We ran r2SCAN+rVV10 on tetragonal ZnSnSb2 (101) on top of hexagonal MoTe2 (0001) and found that its work of separation W_sep is 0.276 J m⁻², its shortest interatomic distance across the interface is 3.23 Å and its interfacial dipole is 0.115 eV. We ran r2SCAN on CaEu(OH)2Cl2 (P3m1) and found that its mean Ca Bader volume is 13.1 Å³, its mean Eu Bader volume is 19.4 Å³, its mean O Bader volume is 17.6 Å³, its mean H Bader volume is 2.5 Å³ and its mean Cl Bader volume is 31.3 Å³. When Na2TlNiO4 (P2/m) is calculated with r2SCAN+U, the d_NN(Ni–O) is 1.91 Å, the d_NN(Tl–O) is 2.20 Å and the d_NN(Na–O) is 2.31 Å. When shandite-type Ni3In2Se2 (-2.25% biaxial strain in the (11-20) plane, other dimensions held) is calculated with r2SCAN (remark: without LO-TO splitting), the ω_max(Γ) is 352 cm⁻¹. When chromium germanium carbide MAX phase is calculated with BLYP, the a-axis lattice constant is 3.013 Å and the c lattice constant is 12.088 Å. In experiments on it, a = 2.95 Å (powder, X-ray diffraction). We ran r2SCAN on La5IrIn (P4/mmm) and found that its total DOS at the Fermi energy calculated with SOC is 1.09 per eV per atom. When K2MgNpO6 (Fm-3m) is calculated with r2SCAN, the electronic density of states at the Fermi level N(E_F) is 0.95 per eV per atom. We ran r2SCAN+U on Mn2FeWO6(001) (P1) (Mn-terminated, with 3 O beneath, from the bulk band edges) and found that its surface EA is 4.17 eV. We ran LDA on Ti2WSi6 (C222) and found that its density of electronic states g(E) within roughly 0.2 eV on either side of the Fermi level is 0.276 states/eV per atom. When La3Zn2Ga9 (Immm) is calculated with r2SCAN, the cell volume per atom is 20.2 Å³/atom. When InGaPAs (Pmm2) (+0.8% biaxial strain in the (001) plane) is calculated with r2SCAN, the cell volume per atom is 24.4 Å³/atom. We ran r2SCAN on a neutral O vacancy (site 1 of 6) in BaLaZnNbO6 (P1) (40-atom cell) and found that its theoretical max. energy gap near E_F is 1.798 eV and its theoretical energy separation between the highest filled and lowest empty states is 1.798 eV. We ran GW (G₀W₀@r2SCAN) on In2V2O7 (Cm) and found that its VBM splitting between the two spin channels is 3.25 eV, its magnitude of the conduction-band-edge exchange splitting is 0.46 eV, its Z(VBM) is 0.65 and its QP renormalization factor Z_CBM is 0.66. We ran r2SCAN on MgTiPtZn (F-43m) and found that its pressure coefficient of the band gap dE_g/dP is 16.9 meV/GPa, its theoretical ∂E_g/∂(ln V) is -2.38 eV, its theoretical derivative of the smallest direct gap with respect to ln V is -2.79 eV and its bulk modulus is 140 GPa. When Ba2SnTe5(011) (Pnma) (Ba-terminated, with 2 Te beneath) is calculated with r2SCAN+rVV10, the surface energy is 0.43 J m⁻². When Ta3V7Si6(10-12) (P-62m) is calculated with r2SCAN, the work function φ is 4.43 eV.